When russellite WBi2O6 is calculated with HSEsol, the formation energy is -1.71 eV/atom. In experiments on it, the formation enthalpy is -1441 kJ/mol (oxide-melt solution calorimetry). We ran DFT-r2SCAN on orthorhombic Al2GaCa in Pnma and found that its formation energy is -0.37 eV/atom.